First-principles data

| Formula | Symmetry | Case | Functional | Remark | Result | experimental value |
|---|---|---|---|---|---|---|
| Au$_2$S (digold sulfide) | P4/nmm, no. 129 | - | r2SCAN+rVV10 | - | bulk elastic modulus 36 GPa | Au2S (cubic cuprite-type, Pn-3m): bulk modulus = 18.6 GPa (powder, 300 K, diamond-anvil cell synchrotron XRD) |
| Ni$_5$CrP$_6$O$_{24}$ | R3, no. 146 | - | r2SCAN+U | - | ΔE$_f$ -1.89 eV/atom | - |
| Zr$_4$SiC$_3$ | P6$_3$/mmc, no. 194 | - | r²SCAN | - | bulk elastic modulus 186 GPa | - |
| ZnKSb | P6$_3$/mmc, no. 194 | - | r²SCAN | - | ΔE$_f$ -0.52 eV/atom | - |
| TlNa$_2$PO$_4$ | I-42m, no. 121 | - | SevenNet-l3i5 (machine-learned potential) | - | softest optical mode frequency at q = 0 (negative if unstable) 43.68 1/cm | - |
| AuPd$_5$Sr$_8$ | I-4, no. 82 | - | r²SCAN | - | Pd 4d electron count per atom (filled states) 9.8; centre of gravity of the occupied Pd 4d states with respect to the Fermi energy -2.66 eV; Au 5d electron count per atom (filled states) 9.9; centre of gravity of the occupied Au 5d states with respect to the Fermi energy -4.79 eV | - |
| GaZrSbO6 | P42nm | - | r²SCAN | without LO-TO splitting | highest Γ-point phonon frequency 801 1/cm | - |
| C$_6$H$_5$Cu$_2$N$_5$ | P2$_1$/c, no. 14 | nitrogen vacancy, 4e site (0.36, 0.67, 0.88), in equilibrium with the decomposition products of the host | r2SCAN+rVV10 with HSE06 band edges | further charges may be stable | formation energy at the VBM for charge state 0 1.36 eV; formation energy at the VBM for charge state -1 3.53 eV | - |
| IrRh$_4$Ti$_5$ | P4/mmm, no. 123 | - | r²SCAN | - | D(E$_F$) 0.86 per eV per atom | - |
| MnGaTeO6 | C2/c | at 300 K | r2SCAN+U | - | 50% thermal conductivity accumulation frequency at 100 nm grain size 94 1/cm; 90% thermal conductivity accumulation frequency at 100 nm grain size 267 1/cm | - |
| Al$_3$CuNi | P2/m, no. 10 | - | r²SCAN | - | volume 14.0 Å³/atom | - |
| UMg$_2$Li$_3$O$_6$ | C2/m, no. 12 | - | r2SCAN+U | - | U atomic magnetic moment μ(U) 0.88 Bohr magnetons | - |